DFT results

DFT (r2SCAN) run on Mn in #229 finished: cell volume per atom = 14.9 Å^3/atom [measured: Mn (I-43m): volume 12.20 Å³/atom (diffraction)]
r2SCAN+rVV10 run on Bi3SbSe6 in #11 finished: B/G = 2.95, P-wave velocity V_P = 2.54 km s⁻¹, S-wave velocity V_S = 1.23 km s⁻¹, average sound velocity = 1.38 km s⁻¹, Debye temperature = 134 K, minimum lattice thermal conductivity = 0.29 W/m-K
hybrid DFT (HSE06) run on SrGaB2O6 in #148 finished: lowest zone-center optical phonon frequency (negative if imaginary) = 80.57 cm^-1
DFT (r2SCAN) run on Mg4TaRh5 in #123 finished: ratio of absorption cross-section to particle volume for a small sphere suspended in water at wavelengths of 400 to 700 nm = 20 μm²/μm³, ratio of absorption cross-section to particle volume for a small sphere suspended in water at wavelengths of 700 to 1350 nm = 5.8 μm²/μm³
r2SCAN with spin–orbit coupling run on Co2TiIn in #225 finished: cobalt orbital moment m_orb for S ∥ c = 0.047 μ_B, orbital contribution to the Co magnetic moment with spins oriented along the a axis = 0.051 μ_B
r2SCAN+rVV10 with HSE06 band edges run on W5Si3 (110)/AgInSe2 (110) (remark: this method failed a lab check: a barrier's change between two metals on one substrate) finished: n-SBH = -0.37 eV, p-SBH = 1.25 eV
DFT (r2SCAN) run on CaAu2(SO4)4 in #12 finished: S–O nearest-neighbor distance = 1.44 angstrom, Au–O nearest-neighbor distance = 2.00 angstrom, Ca–O nearest-neighbor distance = 2.44 angstrom
r2SCAN+rVV10 run on Hg(IO3)2 in P21 finished: hull distance = 0.0 meV/atom, cohesive energy = 2.70 eV atom⁻¹, theoretical density = 6.56 g/cc, formation energy E_f calculated with spin–orbit coupling (SOC) = -0.381 eV atom⁻¹
r2SCAN shifted to the HSE06 gap run on Ca2PbZrO6 in #146 finished: refractive index n (λ → ∞) = 2.04, electronic part of the relative permittivity (ε_el) = 4.17, refractive index n (λ = 589 nm) = 2.10, long-wavelength birefringence = 0.043, birefringence at a wavelength of 589 nm = 0.047, ν_d = 23
r2SCAN+U run on W5O11(PO4)2 in #4 finished: cell volume per atom = 13.8 Å^3/atom [measured: volume 13.65 Å³/atom (diffraction)]
Boltzmann equation in r2SCAN run on Mg3WO6 in #148, temperature: 100 finished: direction-averaged lattice contribution to the thermal conductivity at 100 K from Boltzmann transport theory at the r2SCAN level = 16.70 W/m-K, minimum over directions of the lattice thermal conductivity κ_l at 100 K from r2SCAN Boltzmann transport = 15.63 W/m-K, ratio of maximum to minimum directional lattice thermal conductivity at 100 K from the Boltzmann transport equation with the r2SCAN functional = 1.10, average phonon broadening relative to mode frequency at 100 K from the BTE with the r2SCAN functional = 0.81 %
PET-OMat-S (machine-learned potential) run on Hg3SSe2 in #156 finished: lowest zone-center optical phonon frequency (negative if imaginary) = 17.14 cm^-1
r2SCAN+rVV10 run on Cs2MnTe2 in Ibam finished: energy offset ΔE to the next same-spin valence band = 0.05 eV
hybrid DFT (HSE06) run on SnCl2F in #139, on the lattice of PbCl2F finished: theoretical direct band gap = 3.270 eV
DFT (r2SCAN) run on In5Ga2P6As in #8 finished: E_f = -0.40 eV atom⁻¹
DFT (r2SCAN) run on Al5PtCo2 in #139 finished: E_f = -0.52 eV atom⁻¹
DFT (PBEsol) run on RbLiTeO4 in #82 finished: elastic constant C33 = 33.95 GPa, elastic constant C44 = 9.95 GPa, Poisson's ratio from the Hill-averaged bulk and shear moduli = 0.265, longitudinal sound velocity v_l (polycrystalline) = 3.390 km s⁻¹, transverse sound velocity v_t of the polycrystalline aggregate = 1.917 km s⁻¹, Debye temperature from elastic constants = 240.5 K
DFT (r2SCAN) run on NaNbB2O6 in #36 finished: area-weighted mean surface energy from the Wulff construction = 0.31 J/m2, percentage area of the main crystallographic form in the equilibrium habit = 72 %, flatness of the equilibrium crystal habit = 5.12, E_f of a 5 nm nanoparticle = -2.553 eV atom⁻¹
r2SCAN+rVV10 run on C5H10Cl3MoO2 in #2 finished: incompressibility = 12 GPa
DFT (r2SCAN) run on La21Mn8In7C12 in #225 finished: cell volume per atom = 24.2 Å^3/atom
r2SCAN+rVV10 shifted to the HSE06 gap run on BiGaSe3 in #11 finished: refractive index n (λ → ∞) = 2.98, electronic part of the relative permittivity (ε_el) = 8.91, refractive index n (λ = 589 nm) = 3.53, long-wavelength birefringence = 0.441, birefringence at a wavelength of 589 nm = 0.744, E_onset (direct absorption, α = 1/μm) = 1.77 eV
DFT (r2SCAN) run on Nb3Au2 in #139 finished: energy released on H2 uptake = 0.66 eV per molecule, first-step gravimetric H2 capacity = 0.30 %
DFT (r2SCAN) run on SrMgAl2 in Cmcm finished: ratio of absorption cross-section to particle volume for a small sphere suspended in water at wavelengths of 400 to 700 nm = 14 μm²/μm³, ratio of absorption cross-section to particle volume for a small sphere suspended in water at wavelengths of 700 to 1350 nm = 4.1 μm²/μm³
DFT (r2SCAN) run on LiZn(CO3)(OH) in #31 (remark: signs depend on the cell's orientation) finished: Pockels tensor component r33 (electronic part) = -1.38 pm/V, Pockels tensor component r51 (electronic part) = 0.04 pm/V, Pockels tensor component r42 (electronic part) = 0.67 pm/V, Pockels tensor component r13 (electronic part) = 0.05 pm/V, Pockels tensor component r23 (electronic part) = 0.61 pm/V